First-principles data

Compound	Space group	Case	Theory	Remark	Result	expt.
Sc₃Cu₂Zn₇	R-3m	-	r2SCAN meta-GGA	-	Vzz(Cu) -1.44 ×10²¹ V/m²; asymmetry parameter of the electric field gradient at Cu 0.00; absolute value of the nuclear quadrupole coupling constant of copper 7.67 MHz; highest nuclear quadrupole resonance frequency of copper 3.84 MHz	-
TlHoSe2	R-3m	-	HSE06 hybrid DFT	-	high-frequency relative permittivity 7.26; refractive index n 2.69; birefringence 0.143; normal-incidence reflectance below the band gap 0.210; clamped-ion polarisability 18.2 Å³ per formula unit	-
PaGeO₄F	C2/m	-	r2SCAN meta-GGA	-	ΔE_hull 31 meV/atom; cohesive energy Ec 6.21 eV/atom; calculated density 6.09 g cm⁻³; formation enthalpy with spin-orbit coupling -3.007 eV/atom	-
Ga₆AsSb₅	Pmm2	-	PET-OMat-S (machine-learned potential)	-	Voigt–Reuss–Hill shear modulus 29.44 GPa; Hill-averaged Young's modulus 72.69 GPa; νH 0.235; Vickers hardness (empirical model) 4.445 GPa; longitudinal acoustic velocity (polycrystalline average) 4.013 km s⁻¹; polycrystalline shear wave velocity 2.363 km s⁻¹	-
monoclinic potassium hexabromostannate	-	-	HSE06 hybrid DFT	-	calculated energy gap 2.8 eV	-
Sr2CaO3	Fddd	-	HSE06 hybrid DFT	-	calculated minimum direct band gap 4.89 eV; calculated electronic band gap Eg with SOC included 4.87 eV	-
Ba6Ag5In	Immm	-	r2SCAN meta-GGA	-	interband imaginary permittivity ε″ at 3 eV 8.4; interband imaginary permittivity ε″ at 5 eV 4.2	-
strontium orthostannate (Sr₂SnO₄)	Cmce	O vacancy, site 8f at 0 0.16 0.05, in the growth that favours it most	r2SCAN with HSE06 band edges	further charges may be stable	E_f(q = +2, EF = E_VBM) -4.31 eV; E_f(q = +1, EF = E_VBM) -1.23 eV; E_f(q = 0, EF = E_VBM) 1.74 eV	-
HfTaNi4Si4	Cmmm	-	optPBE-vdW	-	lowest optical-branch frequency at the BZ center (negative for an imaginary mode) 87.82 cm⁻¹	-
modified spinel zinc silicate	-	-	r2SCAN with spin–orbit coupling	-	r2SCAN-calculated gap including spin-orbit effects 2.98 eV	Zn2SiO4 (willemite, R-3): band gap 5.4 eV
gallium antimonide (GaSb)	R-3m	-	DFT (PBEsol)	-	ΔEf 0.0 eV/atom	GaSb (F-43m): formation enthalpy -41.9 kJ/mol
Sc₂Te	Pnma	-	r2SCAN meta-GGA	-	rms displacement of Sc along the a axis at 298 K 0.091 Å; rms vibrational amplitude of Sc in the b direction at 298 K 0.098 Å; √⟨u_c²⟩ of Sc at 298 K 0.087 Å; rms displacement of Te along the a axis at 298 K 0.084 Å; rms vibrational amplitude of Te in the b direction at 298 K 0.080 Å; √⟨u_c²⟩ of Te at 298 K 0.085 Å	-
scheelite-type SrZnF₄	-	-	HISS	-	calculated energy gap 8.7 eV	-
A15 V₃Au	-	-	r2SCAN meta-GGA	-	calculated density 9.97 g cm⁻³; formation energy with respect to competing phases -27 meV/atom; cohesive energy Ec 4.48 eV/atom; density of states at the Fermi level 1.23 per eV per atom	-
Sr₂BiRuO₆	C2/m	-	r2SCAN meta-GGA	-	ΔEf -2.0 eV/atom	-
Li₂CoSnS₄	Pc	-	r2SCAN and PBEsol+U	-	elastic stiffness constant C46 0.8 GPa	-